At the r2SCAN meta-GGA level, TiNbB2 in Amm2, #38 shows a net magnetic moment μ of 0.0 μB per atom.

According to r2SCAN meta-GGA, RbNaPtS2 in Cmc2_1, #36 has an energy above the ground-state hull of 32 meV per atom, a cohesive energy per atom of 3.72 eV per atom, a crystal density of 5.10 g/cc and an E_form (SOC) of -1.022 eV per atom.

According to r2SCAN meta-GGA, TiAuGa2 in P4/mmm has an interband ε2 at 3 eV of 14 and an interband ε2 at 5 eV of 11.

According to r2SCAN+U, FePtInO5 in P21 has a net magnetic moment μ of 0.0 μB per atom.

According to HSE06 + spin-orbit coupling, ordered SnSe0.5S1.5 in Cm, #8 has a number density of carriers of each sign without doping at 900 K of 3.9e+15 cm⁻³.

According to HSE06 hybrid DFT, K3CrPu2Se6 in C2/m, #12 has a computed band gap of 1.2 eV.

According to HSE06 hybrid DFT, CuTaTe2 in P2_1/m, #11 has a computed energy gap including spin-orbit interaction of 0.00 eV.

According to r2SCAN meta-GGA, Hf4CoNi in I422, #97 has a mean atomic volume of 18 Å³/atom.

According to r2SCAN meta-GGA, BaEuCl2F2 in P4mm, #99 has an electron eff. mass (ab plane) of 0.48 mₑ and a c-axis electron effective mass of 1.1 mₑ.

At the r2SCAN+U level, Co3V2O8 in Cmc2_1, #36 shows a mean CLTE (100 K) of 3.1 ×10⁻⁶ K⁻¹, a mean CLTE (200 K) of 6.3 ×10⁻⁶ K⁻¹, a mean CLTE (300 K) of 7.7 ×10⁻⁶ K⁻¹, a mean CLTE (400 K) of 8.4 ×10⁻⁶ K⁻¹, a mean CLTE (500 K) of 8.8 ×10⁻⁶ K⁻¹ and a mean CLTE (700 K) of 9.2 ×10⁻⁶ K⁻¹. In the lab, Co3V2O8 (Cmce) shows a linear thermal expansion coefficient of 7.5 10⁻⁶/K (295 K).

According to r2SCAN meta-GGA, MgIr3B in R-3m has an unscreened Drude plasma frequency ħω_p of 3.86 eV, a lowest unscreened intraband plasma energy over electric-field directions of 3.51 eV, a lowest-energy plasmon of 23.81 eV, a −Re(ε)/Im(ε) at a wavelength of 633 nm of 0.28, a solar absorptance of an opaque sample of 40 % and a daylight transmittance of a 10 nm film of 26 %.

At the r2SCAN meta-GGA level, Au4GeP10 in R3m shows a DOS(EF) of 0.098 per eV per atom.

According to r2SCAN meta-GGA, Ca2BiO4 in Pbam, #55 has an E_form of -2.3 eV per atom.

According to r2SCAN meta-GGA, La2GdAuO6 in P-1, #2 has a net magnetic moment μ of 0.0 μB per atom.

At the r2SCAN meta-GGA level, a RhTe/GaN (0001) Schottky junction shows a γ_int of 1.54 J/m².

According to r2SCAN meta-GGA, Np2Ir3Zn in R-3m has an optical dielectric constant (real part, 633 nm) of -1.3 and an Im(ε) at 633 nm of 26.